DFT results

I4/mcm Ba3SiO5(112) on Cmcm Ta3N5(001) | r2SCAN+rVV10 | W_sep: 1.36 J/m2 | shortest film–substrate distance: 2.01 Å | interface dipole Δ: -2.97 eV
LaCu₂Zn₂ (space group #139), (110) plane strained biaxially by +2% | DFT-PBEsol | lowest q = 0 optical phonon frequency ν_opt (minus sign if imaginary): 88.96 cm-1
Sc2W2C3 (space group C2/m), (001) surface, 5.2 Å film | DFT-r2SCAN | density of states N(E) averaged over approximately EF ± 0.2 eV: 0.581 states/eV per atom
chromium gallium carbide (space group #194) | B3LYP | site-resolved spin magnetic moment of Cr: 2.19 μ_B
CaZnAl (space group #62) | DFT-r2SCAN | cell volume per atom: 21.4 Å3/atom
La₃IrGa₃Sn₂ (space group #189) | DFT-r2SCAN | imaginary dielectric function ε2 (interband only) at 0.5 eV: 10 | imaginary dielectric function ε2 (interband only) at 0.75 eV: 17 | imaginary dielectric function ε2 (interband only) at 1 eV: 24 | imaginary dielectric function ε2 (interband only) at 1.25 eV: 28 | imaginary dielectric function ε2 (interband only) at 1.5 eV: 31 | imaginary dielectric function ε2 (interband only) at 2 eV: 22
Na2NpSnS4 (space group P2/m) | DFT-r2SCAN | number of 6d electrons per neptunium atom in filled states: 2.3 | number of 5f electrons per neptunium atom in filled states: 3.9 | mean energy of the filled neptunium 5f states measured from the valence band edge: -1.45 eV | number of 5s electrons per tin atom in filled states: 1.9 | mean energy of the filled tin 5s states measured from the valence band edge: -5.15 eV | number of 5p electrons per tin atom in filled states: 1.6
Ca2SeH2 (space group I4/mmm) | BEEF-vdW | lowest q = 0 optical phonon frequency ν_opt (minus sign if imaginary): 99.64 cm-1
δ-Al₃Ni₂ (space group #164), -2% [112̄0] uniaxial strain | MEAM (force field) (remark: without LO-TO splitting) | top zone-centre optical mode: 441 cm-1
C₆H₁₆BrN (space group #4) | r2SCAN+rVV10 | cell volume per atom: 8.8 Å3/atom [experimental value: volume 9.36 Å³/atom (295 K, diffraction)]
CePu₂PN₅ (space group #140) | DFT-r2SCAN | calculated width of the forbidden gap in the insulating spin sub-band: 2.41 eV
SrY₂GeN₄ (space group #63), holes in the valence band | HSE06 + SOC | Seebeck coefficient (1e+18 cm⁻³ doping, 900 K): 769 uV/K | Seebeck coefficient (1e+19 cm⁻³ doping, 900 K): 571 uV/K | Seebeck coefficient (1e+20 cm⁻³ doping, 900 K): 374 uV/K | Seebeck coefficient (1e+21 cm⁻³ doping, 900 K): 188 uV/K
K₂NaCuF₆ elpasolite | DFT-r2SCAN | compression modulus: 52 GPa
Hf₃Sc₂In₃ (space group #71) | DFT-PBEsol (remark: without LO-TO splitting) | top zone-centre optical mode: 256 cm-1
KNaGdScS₄ (space group #14) | DFT-r2SCAN | formation energy: -2.07 eV atom⁻¹
Be2PH (space group P21/c) | r2SCAN+rVV10 | density: 1.97 g/cm³ | formation energy with respect to competing phases: 2 meV per atom | cohesive energy per atom: 3.65 eV atom⁻¹